crystal	symmetry	case	method	remark	result	lab value
ZnO	-	diffusion of interstitial F, q = -1	RPA+ on r²SCAN's orbitals	this method missed its lab check	migration energy barrier Em within the (0 0 1) plane 0.86 eV	-
Ca3SiO	Imma	-2% biaxial strain in the (001) plane	PET-MAD-S 1.6 (machine-learned potential)	without LO-TO splitting	highest optical phonon frequency at Γ 429 cm⁻¹	-
Nd2SrB15H2	I4/mmm	-	r²SCAN	-	optical transmission window width above the lowest-energy plasmon 0.72 eV; width of the spectral range with hyperbolic behavior 0.36 eV; chroma in the L*a*b* color space 23; lightness L* 42; a* (redness/greenness) -6; b* value -22	-
ZrCu2Se2S	C2/m	-	r²SCAN	-	lattice contribution to the thermal conductivity along a at room temperature (Boltzmann transport, r2SCAN functional) 1.58 W/(m K); phonon thermal conductivity along b at room temperature from r²SCAN Boltzmann transport calculations 2.12 W/(m K); c-axis lattice thermal conductivity at room temperature from the Boltzmann transport equation with r2SCAN 1.15 W/(m K); phonon mean-free-path at a normalised accumulated thermal conductivity of 0.5 at room temperature (Peierls–Boltzmann equation, r²SCAN) 35.3 nm; isotope-pure κph at room temperature, averaged over directions (BTE, r2SCAN) 1.65 W/(m K); four-phonon scattering rate of heat-carrying phonons normalized to their total rate at room temperature (Boltzmann equation, r2SCAN functional) 13.7 %	-
In5Fe2Nb4	P2/m	-	r²SCAN	-	distance between nearest iron atoms 2.53 angstrom; dNN(Nb–Fe) 2.55 angstrom; dNN(Fe–In) 2.74 angstrom; distance between nearest indium atoms 2.92 angstrom	-
Au2La3N	C2/c	-	r²SCAN	-	formation energy from the elements -1.03 eV per atom	-
Mg2NaK3Si2O8	Pca21	-	HSE	-	calculated Eg (direct) 5.96 eV	-
YCa3S4	Cmmm	-	r²SCAN	-	Ca-3d N(EF) per eV per Ca atom 0.24; Y-4d N(EF) per eV per Y atom 0.81; S-3p N(EF) per eV per S atom 0.032	-
RuTa5	P4/mmm	-	PET-MAD-S 1.6 (machine-learned potential)	-	cell volume per atom 17.2 Å3/atom	-
ordered In0.875Al0.125P	F-43m	-	HSE06 + spin-orbit coupling	-	Seebeck coefficient S (undoped, DOS scattering, 900 K) -930 μV K⁻¹	-
Al2Cu4VSc	P4/mmm	-	r²SCAN + spin-orbit coupling	-	magnetocrystalline anisotropy K 0.067 MJ/m³; MCA energy 0.046 meV per magnetic atom	-
ordered Hf0.5Zr0.5O2	Pc	Al-for-Zr substitution paired with a Ta-for-Hf substitution, ordered alloy structure	PBE0	some electrons of Al_Zr–Ta_Hf(-3) may be the host's own	E_bind ((Al(Zr)-Ta(Hf))⁻³ from Al(Zr)⁻¹ + Ta(Hf)⁻², isolated defects minus complex) -0.01 eV	-
Pd2NiGa	P4/mmm	-	HSE	-	net magnetization 0.28 μB per atom	-
Pd5RuSc6	Cmmm	-	r²SCAN	-	perceptual lightness L* 70; redness (a*) 4; color parameter b* 8; C* value in CIELAB color space 9	-
CuBaAsSe3	P21/m	-	r²SCAN+rVV10 shifted to the HSE06 gap	-	RI (long-wavelength limit) 3.27; optical permittivity ε_opt 10.7; real part of the complex refractive index at 589 nm 3.94; Δn(λ → ∞) 0.319; 589 nm birefringence 0.575; threshold energy for direct absorption of 1 per micrometer 1.73 eV	-
Mg2EuSb2	P-3m1	-	HSEsol	-	unit cell dimension a 4.674 angstrom; c lattice constant 7.670 angstrom	a = 4.695, c = 7.724 Å (diffraction)